Calculated properties

Q: What does r²SCAN give for orthorhombic Sc$_3$GeSe$_2$ (space group Immm, #71)?
A: The phonon energy at which the cumulative resistivity at 77 K reaches 50% of its total is 20 meV.

Task: estimate the r²SCAN result for quaternary Heusler MnCoNiSn (space group F-43m, #216).
Answer: total magnetic moment per atom 1.49 μB per atom
Measurements on MnCoNiSn (F-43m) find a saturation moment per atom of 1.2 μB (5 K, magnetisation isotherm to 50 kOe).

Q: What does r²SCAN give for orthorhombic YSn$_2$(001) surface (space group Cmcm, #63) (half a layer of YSn$_2$ termination above YSn$_2$)?
A: The surface energy γ is 0.99 J m-2.

Q: What does r²SCAN give for monoclinic LaMg$_9$Ag$_3$ (space group C2/m, #12)?
A: The shear modulus μ is 25.8 GPa, the elastic modulus is 66.3 GPa, the Poisson ratio is 0.28, the calculated density is 3.99 g/cm³, the bulk modulus is 50.8 GPa and the universal anisotropy factor A$_U$ is 1.0.

Task: estimate the r²SCAN+rVV10 result for a-Si$_{0.4}$C$_{0.2}$N$_{0.4}$ (density 2.528 g/cm³) (remark: a learned potential made the glass).
Answer: Young's modulus E 198 GPa, CN_avg 3.37, average distance between bonded atoms 1.773 Å, E$_{form}$ -0.463 eV/atom and hydrostatic stress (compression positive) -6.4 GPa

Q: What does r²SCAN give for tetragonal Cu$_4$Au$_5$Al (space group P4/mmm, #123)?
A: The Re(ε) at 633 nm is -15 and the optical dielectric constant (imaginary part, 633 nm) is 7.3.

Q: What does HSE06 with spin–orbit coupling give for hole-type charge carriers in monoclinic Ag$_2$HgGeTe$_2$S$_2$ (space group C2, #5)?
A: The maximum PF/τ at room temperature is 13 ×10¹⁰ W/(m K² s), the maximum PF/τ at 600 K is 34 ×10¹⁰ W/(m K² s) and the maximum PF/τ at 900 K is 50 ×10¹⁰ W/(m K² s).

Task: estimate the vdW-DF3-opt2 result for Mo4HfSiN2 (space group P-6m2).
Answer: volume per atom 13.6 Å³/atom

Task: estimate the r²SCAN result for CaNi4Ir (space group Cmmm).
Answer: hyperbolic spectral bandwidth Δ(ħω) 0.00 eV and mean ε2 over 800–2500 nm (interband only, no Drude term) 47

Q: What does r²SCAN with HSE06 band edges give for the V$_{Zn}$ defect in orthorhombic AgZnPS$_4$ (space group Pna2$_1$, #33) (under the most favorable growth conditions for the defect) (remark: further charges may be stable)?
A: The defect formation energy of the 0 charge state for E$_F$ at the valence band edge is 1.14 eV, the defect formation energy of the -1 charge state for E$_F$ at the valence band edge is 2.21 eV and the defect formation energy of the -2 charge state for E$_F$ at the valence band edge is 3.32 eV.

Task: estimate the GGA-PBEsol result for triclinic In$_2$P$_2$S$_2$Te$_5$Se (space group P1, #1) (under uniaxial strain of -0.5% in the [010] direction) (remark: without LO-TO splitting).
Answer: highest-frequency Γ mode without LO–TO splitting 505 cm-1

Q: What does r²SCAN+rVV10 give for monoclinic SrCuMnTe$_3$ (space group P2$_1$/m, #11)?
A: The μ_Cu is -0.03 μB and the μ_Mn is 4.21 μB.

Task: estimate the HSE result for the Ir$_{Ti}$ defect in a-O$_{66.67}$Ti$_{33.33}$ (remark: this method missed its lab check; a learned potential made the glass; only 2 of 6 sites gave a value).
Answer: trap level σ over sites (vertical transition -2 → -3, energies from E$_v$) 0.18 eV

Q: What does r²SCAN give for orthorhombic BaCaZr$_2$O$_6$ (space group Cmmm, #65)?
A: The shear modulus μ is 93.2 GPa, the elastic modulus is 233 GPa, the Poisson ratio is 0.25, the calculated density is 5.35 g/cm³, the bulk modulus is 155 GPa and the universal anisotropy factor A$_U$ is 0.15.

Q: What does r²SCAN give for Hf2V3Si4 (space group P21/c)?
A: The elastic constant C$_{44}$ is 118 GPa, the elastic constant C$_{55}$ is 116 GPa, the elastic constant C$_{66}$ is 146 GPa, the elastic constant C$_{15}$ is -3.0 GPa, the elastic constant C$_{25}$ is -3.7 GPa and the elastic constant C$_{35}$ is 2.2 GPa.

Task: estimate the HSE06 with spin–orbit coupling result for hole-type charge carriers in monoclinic aluminum(III) oxide (space group C2/m, #12).
Answer: Seebeck coefficient S at room temperature and doping concentration 1e+18 cm⁻³ 652 uV/K, Seebeck coefficient S at room temperature and doping concentration 1e+19 cm⁻³ 454 uV/K, Seebeck coefficient S at room temperature and doping concentration 1e+20 cm⁻³ 258 uV/K and Seebeck coefficient S at room temperature and doping concentration 1e+21 cm⁻³ 83 uV/K